When holes in CaCu4As2 in R-3m is calculated with HSE06 with spin–orbit coupling, the thermopower S with 1e+18 carriers/cm³ at 900 K is -26 μV K⁻¹, the thermopower S with 1e+19 carriers/cm³ at 900 K is -26 μV K⁻¹, the thermopower S with 1e+20 carriers/cm³ at 900 K is -26 μV K⁻¹ and the thermopower S with 1e+21 carriers/cm³ at 900 K is -20 μV K⁻¹. When Sr2Sn3 in Immm is calculated with DFT-r2SCAN, the real part of the dielectric function at 633 nm is 0.79 and the dielectric loss factor ε″ at 633 nm wavelength is 8.5. When the MgZnSn$_2$As$_4$(001) surface in I$\bar{4}$, #82 (terminated by a half-occupied layer of As over ZnSn, from the bulk band edges) is calculated with DFT-HSE06, the surface electron affinity χ is 4.4 eV. We ran r²SCAN+rVV10 on Cs$_2$NaZrCl$_6$ in Fm$\bar{3}$m, #225 and found that its saturation magnetization is 0.040 T. We ran rVV10 on LuSbCl6 in C2 and found that its V/N is 29 Å³/atom. When Pm-3m TaIr3(100) on P-3m1 La2O3(0001) is calculated with r²SCAN+rVV10 (remark: this method failed a lab check: work of separation), the work of separation is 2.12 J/m^2. When SrCaCu$_2$F$_8$ in I$\bar{4}$, #82 is calculated with DFT-HSE06, the largest absolute integrated magnetization in any Cu atomic sphere is 0.82 Bohr magnetons. When NaFe$_2$(SO$_3$)$_2$(OH)·H$_2$O in P$\bar{1}$, #2 is calculated with r²SCAN+U+rVV10, the paramagnetic Curie–Weiss temperature is -43 K. When TiTa$_2$Al$_2$ in P4/mbm, #127 is calculated with DFT-r2SCAN, the Drude plasma frequency is 3.93 eV, the rms band velocity at the Fermi level is 4.25 ×10⁵ m/s, the λ × ρ$_0$ is 14.0 ×10⁻¹⁶ Ω m², the ħω_p,min is 2.57 eV, the maximum plasma energy ħω_p is 5.75 eV and the figure of merit ρλ along the optimal transport axis is 6.57 ×10⁻¹⁶ Ω m². We ran HSE06 with spin–orbit coupling on holes in Al$_2$GeO$_5$ in Pnnm, #58 and found that its thermopower S with 1e+18 carriers/cm³ at room temperature is 660 μV K⁻¹, its thermopower S with 1e+19 carriers/cm³ at room temperature is 462 μV K⁻¹, its thermopower S with 1e+20 carriers/cm³ at room temperature is 268 μV K⁻¹ and its thermopower S with 1e+21 carriers/cm³ at room temperature is 107 μV K⁻¹. When BaSrPd2In2 in P-3m1 is calculated with DFT-r2SCAN (remark: metallic, and in good metals electrons carry most of the heat), the Pugh's ratio B/G is 7.35, the longitudinal speed of sound is 2.82 km/s, the sound velocity v$_T$ (shear mode) is 0.96 km/s, the mean sound velocity v$_m$ is 1.09 km/s, the θ$_{Debye}$ is 106 K and the minimum lattice thermal conductivity κ$_{min}$ is 0.28 W m⁻¹ K⁻¹. We ran r²SCAN+rVV10 on TiSnSe3 in P21/m and found that its orbital-resolved DOS at E$_F$ for Ti 3d (eV⁻¹ per Ti atom) is 0.84, its orbital-resolved DOS at E$_F$ for Sn 5s (eV⁻¹ per Sn atom) is 0.034, its orbital-resolved DOS at E$_F$ for Sn 5p (eV⁻¹ per Sn atom) is 0.033 and its orbital-resolved DOS at E$_F$ for Se 4p (eV⁻¹ per Se atom) is 0.064. When CrPt3 (Pm-3m) is measured, the ordered moment is 2.88 μB (for Cr, polarized neutron diffraction). When Cu3Au-type CrPt$_3$ is calculated with DFT-r2SCAN, the density of electronic states g(E) within roughly 0.2 eV on either side of the Fermi level is 1.220 states/eV per atom, the Fermi-surface average of v$_F$ is 3.386 10⁵ m/s, the spin polarization ratio near the Fermi energy is 50.63 % and the largest local spin magnetic moment μ$_{spin}$ is 3.178 Bohr magnetons. We ran DFT-HSE06 on Ni(PF$_6$)$_2$ in P$\bar{1}$, #2 and found that its calculated E$_g$ is 6.4 eV. We ran DFT-r2SCAN on LaNiRhSbP in P4/nmm, #129 and found that its CIE 1976 lightness is 69, its CIELAB a* (+ red, − green) is 1, its b* value is -1 and its CIE 1976 a,b chroma is 2. When CsK$_2$Au$_3$P$_2$ in R$\bar{3}$m, #166 is calculated with r²SCAN+rVV10, the density of states effective mass for electrons is 0.34 m_e, the N$_C$ (300 K) is 5.1e+18 per cm³, the ΔE to next CB is 0.41 eV, the hole effective mass m$_h$* is 0.65 m_e, the density-of-states mass m$_d$* for holes is 2.1 m_e and the valence-band effective DOS at room temperature is 7.4e+19 per cm³.